DFT results

formula  symmetry  case  theory  result  experiment
Sn2MoNb  P-3m1, trigonal  -  r2SCAN meta-GGA  density 6.92 g/cm³; energy above competing phases 70 meV/atom; cohesive energy 4.67 eV/atom; states at Fermi level 0.38 per eV per atom  -
La3Au5Si2  P-6m2  -  r2SCAN meta-GGA  density 10.44 g/cm³; energy above competing phases 32 meV/atom; cohesive energy 4.67 eV/atom; states at Fermi level 0.61 per eV per atom  -
AlNiGe2  Pnma, orthorhombic  -  r2SCAN meta-GGA  density 6.10 g/cm³; energy above competing phases 365 meV/atom; cohesive energy 3.97 eV/atom; states at Fermi level 0.40 per eV per atom  -
Sn2Mg2AsP3  C2, monoclinic  -  r2SCAN meta-GGA  density 3.67 g/cm³; energy above competing phases 2 meV/atom; cohesive energy 3.28 eV/atom  -
NiFe2P  I-4, tetragonal  -  r2SCAN meta-GGA  density 7.52 g/cm³; energy above competing phases 19 meV/atom; cohesive energy 4.66 eV/atom; states at Fermi level 0.57 per eV per atom  -
NpCo2  Fd-3m  -  DFT (PBEsol)  density 15.45 g/cm³; mean distance to the nearest neighbour 2.517 Å; lattice constant a 6.732 Å; mean distance from the Co site to its 6 nearest neighbours 2.380 Å  a = 7.043 Å (powder diffraction)
Pb3O4H2  R3c, rhombohedral  -  vdW-DF-cx  density 7.25 g/cm³; energy above competing phases 15 meV/atom  Pb3O4H2 (P-421c): density 7.41 g/cm³
orthorhombic MoF6  -  treated as non-magnetic  r2SCAN+U+rVV10  density 3.72 g/cm³  MoF6 (orthorhombic, Pnma): density 3.27 g/cm³ (237 K)
AlHg2AgS4  I-4, tetragonal  -  r2SCAN+rVV10  density 5.95 g/cm³; cohesive energy 3.13 eV/atom  -
TiGe  Cmcm, orthorhombic  -  r2SCAN meta-GGA  density 6.26 g/cm³; energy above competing phases 39 meV/atom; cohesive energy 4.91 eV/atom; states at Fermi level 0.45 per eV per atom  TiGe (orthorhombic, Pmm2): density 5.86 g/cm³
Ag3TaPo4  P-43m, cubic  -  r2SCAN+rVV10  density 8.25 g/cm³; energy above competing phases 56 meV/atom; cohesive energy 3.42 eV/atom  -
Nd4OS4Cl2  Cmc2_1, orthorhombic  -  r2SCAN+rVV10  density 5.26 g/cm³; energy above competing phases 23 meV/atom  -